DFT results

| crystal | space group | system | experimental value | theory | result |
|---|---|---|---|---|---|
| AsSeI | P21/c, no. 14 | T/K = 600 | - | r2SCAN+rVV10 | lattice thermal conductivity 0.56 W m-1 K-1; lattice contribution to thermal conductivity in the isotopically pure limit 0.57 W m-1 K-1; lattice contribution to the thermal conductivity with 100 nm grains 0.51 W m-1 K-1; phonon thermal diffusivity Dph 0.41 mm²/s; constant-volume heat capacity 1.37 MJ/(m³ K); heat-capacity-weighted relative anharmonic linewidth (% of phonon frequency) 4.7 |
| zinc hexafluorostannate | R-3, no. 148 | T/K = 600 | - | DFT-r2SCAN | κL,a 2.3 W m-1 K-1; b-direction phonon thermal conductivity kph 2.3 W m-1 K-1; lattice thermal conductivity along the c axis 3.2 W m-1 K-1 |
| mullite-type YMn2O5 | - | T/K = 600 | - | r2SCAN+U | κL,a 3.9 W m-1 K-1; b-direction phonon thermal conductivity kph 5.4 W m-1 K-1; lattice thermal conductivity along the c axis 6.7 W m-1 K-1 |
| ScF3 | R-3c | at 300 K | ScF3 (Pm-3m): thermal conductivity 9.6 W/(m K) (single crystal, 300 K, absolute steady-state axial heat flow) | DFT-r2SCAN | κL,a 3.9 W m-1 K-1; b-direction phonon thermal conductivity kph 3.9 W m-1 K-1; lattice thermal conductivity along the c axis 4.4 W m-1 K-1 |
| NdP5 | P21/m, no. 11 | T/K = 600 | - | DFT-r2SCAN | κL,a 2.3 W m-1 K-1; b-direction phonon thermal conductivity kph 3.9 W m-1 K-1; lattice thermal conductivity along the c axis 3.4 W m-1 K-1 |
| Li2CoW2O8 | P-1, no. 2 | T/K = 300 | - | r2SCAN+U | κL,a 5.5 W m-1 K-1; b-direction phonon thermal conductivity kph 4.8 W m-1 K-1; lattice thermal conductivity along the c axis 4.4 W m-1 K-1 |
| Na2PtO2 | Immm, no. 71 | T/K = 300 | - | DFT-r2SCAN | κL,a 48 W m-1 K-1; b-direction phonon thermal conductivity kph 9.7 W m-1 K-1; lattice thermal conductivity along the c axis 6.7 W m-1 K-1 |
| brownmillerite Ca2FeGaO5 | - | T/K = 300 | - | r2SCAN+U | lattice thermal conductivity 3.4 W m-1 K-1; lattice contribution to thermal conductivity in the isotopically pure limit 3.4 W m-1 K-1; lattice contribution to the thermal conductivity with 100 nm grains 2.7 W m-1 K-1; phonon thermal diffusivity Dph 1.3 mm²/s; constant-volume heat capacity 2.67 MJ/(m³ K); heat-capacity-weighted relative anharmonic linewidth (% of phonon frequency) 3.5 |
| Mg3PtO2(BO3)2 | C2/m, no. 12 | T/K = 600 | - | DFT-r2SCAN | lattice thermal conductivity 11 W m-1 K-1; lattice contribution to thermal conductivity in the isotopically pure limit 11 W m-1 K-1; lattice contribution to the thermal conductivity with 100 nm grains 7.9 W m-1 K-1; phonon thermal diffusivity Dph 2.9 mm²/s; constant-volume heat capacity 3.66 MJ/(m³ K); heat-capacity-weighted relative anharmonic linewidth (% of phonon frequency) 2.1 |
| Al2Te2Se | Imm2 | at 600 K | - | r2SCAN+rVV10 | κL,a 4.1 W m-1 K-1; b-direction phonon thermal conductivity kph 2.8 W m-1 K-1; lattice thermal conductivity along the c axis 2.0 W m-1 K-1 |
| Mg2MnSnO6 | R3, no. 146 | T/K = 300 | - | r2SCAN+U | κL,a 14 W m-1 K-1; b-direction phonon thermal conductivity kph 14 W m-1 K-1; lattice thermal conductivity along the c axis 15 W m-1 K-1 |
| LiCaSb | Pnma, no. 62 | T/K = 300 | - | DFT-r2SCAN | lattice thermal conductivity 3.8 W m-1 K-1; lattice contribution to thermal conductivity in the isotopically pure limit 3.8 W m-1 K-1; lattice contribution to the thermal conductivity with 100 nm grains 2.6 W m-1 K-1; phonon thermal diffusivity Dph 2.4 mm²/s; constant-volume heat capacity 1.55 MJ/(m³ K); heat-capacity-weighted relative anharmonic linewidth (% of phonon frequency) 1.7 |